Ir3RuO8 [Immm, #71], uniaxial [100] strain of +3%
functional: PBEsol+DMFT
Sommerfeld coefficient: 18.72 mJ/(mol K²)

Cu3Sn with Pd on 12 of 30 Cu sites and Ga on 2 of 10 Sn sites
functional: DFT (r2SCAN)
relative formation volume: -9.83 %
formation enthalpy ΔH_f: -0.263 eV/atom
formation energy relative to competing phases: 0.064 eV/atom

PdAu8In2 [C2/m, #12]
functional: DFT (r2SCAN)
energy above hull (E_hull): 53 meV atom⁻¹
E_coh: 3.41 eV per atom
total DOS at the Fermi energy: 0.31 per eV per atom
unrenormalised electronic heat capacity coefficient: 7.9 mJ/(mol K²)
ρ: 16.03 g/cm³
spin-orbit-corrected formation energy per atom: -0.112 eV per atom

CsCl-type cesium iodide (CsI)
functional: DFT-PBEsol
mean linear thermal expansivity at 300 K: 50.32 10⁻⁶/K
heat-capacity-weighted average of the mode Grüneisen parameters at 300 K: 2.152
isobaric heat capacity at 300 K: 54.46 J/(mol K)
S at 298.15 K: 122.90 J/(mol K)
experimental value: linear thermal expansion coefficient = 48 10⁻⁶/K (300 K), Grüneisen parameter = 2 (CsCl structure, 298 K, thermal expansion data), heat capacity = 52.8 J/(mol K) (298.15 K, evaluated compilation), standard entropy = 123 J/(mol K) (cubic)

NbRh8 [I4/mmm, #139]
functional: DFT (r2SCAN)
energy above hull (E_hull): 20 meV atom⁻¹
E_coh: 5.79 eV per atom
total DOS at the Fermi energy: 0.96 per eV per atom
unrenormalised electronic heat capacity coefficient: 20.25 mJ/(mol K²)
ρ: 11.99 g/cm³

Sr3Ga2Ge2 [Immm, #71]
functional: DFT (r2SCAN)
energy above hull (E_hull): 0.0 meV atom⁻¹
E_coh: 3.39 eV per atom
total DOS at the Fermi energy: 0.26 per eV per atom
unrenormalised electronic heat capacity coefficient: 4.27 mJ/(mol K²)
ρ: 4.73 g/cm³

Pd9Si2 [Pnma, #62]
functional: DFT (r2SCAN)
C_V at 50 K: 88 J/(mol K)
C_V at 100 K: 180 J/(mol K)
C_V at 200 K: 241 J/(mol K)
C_V at 298 K: 258 J/(mol K)
C_V at 600 K: 271 J/(mol K)
C_V at 1000 K: 273 J/(mol K)

Y2AgGa [Amm2, #38]
functional: DFT (r2SCAN)
energy above hull (E_hull): 48 meV atom⁻¹
E_coh: 3.98 eV per atom
total DOS at the Fermi energy: 0.67 per eV per atom
unrenormalised electronic heat capacity coefficient: 6.28 mJ/(mol K²)
ρ: 6.10 g/cm³

Ca3Pd5Al6 [Pmmn, #59]
functional: DFT (r2SCAN)
energy above hull (E_hull): 45 meV atom⁻¹
E_coh: 4.21 eV per atom
total DOS at the Fermi energy: 0.44 per eV per atom
unrenormalised electronic heat capacity coefficient: 14.7 mJ/(mol K²)
ρ: 5.25 g/cm³

Sc2ZnCoGa4 [Amm2, #38]
functional: PBEsol+DMFT
Sommerfeld coefficient: 8.104 mJ/(mol K²)

Co2GaAl [Fm-3m]
functional: DFT (r2SCAN)
energy above hull (E_hull): 2 meV atom⁻¹
E_coh: 4.33 eV per atom
total DOS at the Fermi energy: 0.21 per eV per atom
unrenormalised electronic heat capacity coefficient: 2.00 mJ/(mol K²)
ρ: 7.74 g/cm³

Ni2C [Pnnm, #58]
functional: PBEsol+DMFT
Sommerfeld coefficient: 1.845 mJ/(mol K²)

Sm4Mg3Co2 [P2/m, #10]
functional: DFT (r2SCAN)
total DOS at the Fermi energy: 0.76 per eV per atom
unrenormalised electronic heat capacity coefficient: 16.02 mJ/(mol K²)
ρ: 5.81 g/cm³
net magnetisation without the 4f contribution: 0.00 μB per formula unit

Sr3RuO6 [P21/c, #14]
functional: DFT (r2SCAN)
energy above hull (E_hull): 25 meV atom⁻¹
E_coh: 5.20 eV per atom
total DOS at the Fermi energy: 0.36 per eV per atom
unrenormalised electronic heat capacity coefficient: 8.5 mJ/(mol K²)
ρ: 5.25 g/cm³

Sr3Sn4Bi [I4/mcm]
functional: DFT (r2SCAN)
energy above hull (E_hull): 13 meV atom⁻¹
E_coh: 3.28 eV per atom
total DOS at the Fermi energy: 0.54 per eV per atom
unrenormalised electronic heat capacity coefficient: 10.24 mJ/(mol K²)
ρ: 6.03 g/cm³
spin-orbit-corrected formation energy per atom: -0.708 eV per atom

CuAl with 3 of 10 Cu atoms replaced by Ni and 2 of 10 Al atoms by Zn
functional: DFT (r2SCAN)
relative formation volume: -0.944 %
formation enthalpy ΔH_f: -0.329 eV/atom
formation energy relative to competing phases: 0.039 eV/atom

Sc2PtS [Cmcm]
functional: DFT (r2SCAN)
energy above hull (E_hull): 28 meV atom⁻¹
E_coh: 5.87 eV per atom
total DOS at the Fermi energy: 0.51 per eV per atom
unrenormalised electronic heat capacity coefficient: 4.76 mJ/(mol K²)
ρ: 7.13 g/cm³
spin-orbit-corrected formation energy per atom: -1.687 eV per atom

FeGeMoO6 [P42nm, #102]
functional: r²SCAN+U
C_V at 50 K: 12.6 J/(mol K)
C_V at 100 K: 52.2 J/(mol K)
C_V at 200 K: 122.4 J/(mol K)
C_V at 298 K: 162.9 J/(mol K)
C_V at 600 K: 205.2 J/(mol K)
C_V at 1000 K: 216.9 J/(mol K)

Pd2TiIn [P63/mmc, #194]
functional: DFT (r2SCAN)
energy above hull (E_hull): 62 meV atom⁻¹
E_coh: 4.38 eV per atom
total DOS at the Fermi energy: 0.31 per eV per atom
unrenormalised electronic heat capacity coefficient: 2.92 mJ/(mol K²)
ρ: 9.02 g/cm³

quadruple perovskite SrCu3Ru4O12
functional: r²SCAN, harmonic, at constant volume
harmonic heat capacity C_V at 298 K (r2SCAN): 386 J/(mol K)

YCo2Al2 [I4/mmm]
functional: DFT (r2SCAN)
energy above hull (E_hull): 113 meV atom⁻¹
E_coh: 4.48 eV per atom
total DOS at the Fermi energy: 0.18 per eV per atom
unrenormalised electronic heat capacity coefficient: 2.15 mJ/(mol K²)
ρ: 5.34 g/cm³

Sr6MgZn5 [Cmmm]
functional: DFT (r2SCAN)
energy above hull (E_hull): 49 meV atom⁻¹
E_coh: 1.78 eV per atom
total DOS at the Fermi energy: 0.70 per eV per atom
unrenormalised electronic heat capacity coefficient: 19.9 mJ/(mol K²)
ρ: 3.99 g/cm³

calcium copper oxychloride (Ca2CuO2Cl2) [I4/mmm, #139]
functional: DFT (r2SCAN)
vibrational entropy at 50 K: 12.6 J/(mol K)
vibrational entropy at 100 K: 53.9 J/(mol K)
vibrational entropy at 200 K: 133.0 J/(mol K)
vibrational entropy at 298 K: 191.1 J/(mol K)
vibrational entropy at 600 K: 304.5 J/(mol K)
vibrational entropy at 1000 K: 392.0 J/(mol K)

Rb2LiNiCl6 [P-3m1]
functional: r²SCAN+U+rVV10
vibrational entropy at 50 K: 60 J/(mol K)
vibrational entropy at 100 K: 153 J/(mol K)
vibrational entropy at 200 K: 291 J/(mol K)
vibrational entropy at 298 K: 383 J/(mol K)
vibrational entropy at 600 K: 552 J/(mol K)
vibrational entropy at 1000 K: 679 J/(mol K)

Ru5Cu2Ni [R-3m, #166]
functional: PBEsol+DMFT
Sommerfeld coefficient: 41.920 mJ/(mol K²)

CaRhCoP2 [I-4m2], +4.5% shear strain between [110] and [001]
functional: PBEsol+DMFT
Sommerfeld coefficient: 11.315 mJ/(mol K²)

MnFe3N4 [Pc, #7]
functional: PBEsol+DMFT
Sommerfeld coefficient: 23.128 mJ/(mol K²)

Pr6Fe13Bi [I4/mcm, #140]
functional: DFT (r2SCAN)
energy above hull (E_hull): 28 meV atom⁻¹
total DOS at the Fermi energy: 0.69 per eV per atom
unrenormalised electronic heat capacity coefficient: 32.4 mJ/(mol K²)
ρ: 7.40 g/cm³
net magnetisation without the 4f contribution: 0.00 μB per formula unit

α-copper indium diselenide (CuInSe2)
functional: PET-OMAD-S (machine-learned potential)
lowest zone-center optical phonon frequency (negative if imaginary): 53.68 cm-1
mean linear thermal expansivity at 300 K: 6.850 10⁻⁶/K
heat-capacity-weighted average of the mode Grüneisen parameters at 300 K: 0.748
isobaric heat capacity at 300 K: 96.12 J/(mol K)
S at 298.15 K: 162.16 J/(mol K)
experimental value: linear thermal expansion coefficient = 6.6 10⁻⁶/K, standard entropy = 163 J/(mol K) (298 K, EMF)

CuGaTeSe [Cc, #9]
functional: PET-OMAD-S (machine-learned potential)
mean linear thermal expansivity at 300 K: 8.889 10⁻⁶/K
heat-capacity-weighted average of the mode Grüneisen parameters at 300 K: 0.961
isobaric heat capacity at 300 K: 96.08 J/(mol K)
S at 298.15 K: 156.40 J/(mol K)

MnGaGe [P4/nmm]
functional: DFT (r2SCAN)
energy above hull (E_hull): 41 meV atom⁻¹
E_coh: 3.43 eV per atom
total DOS at the Fermi energy: 0.43 per eV per atom
unrenormalised electronic heat capacity coefficient: 3.06 mJ/(mol K²)
ρ: 6.75 g/cm³

TiNb [Pm-3m, #221]
functional: PBEsol+DMFT
Sommerfeld coefficient: 10.742 mJ/(mol K²)
experimental value: Ti0.5Nb0.5 (alloy, Im-3m): Sommerfeld coefficient = 10.76 mJ/(mol K²) (low-temperature specific heat)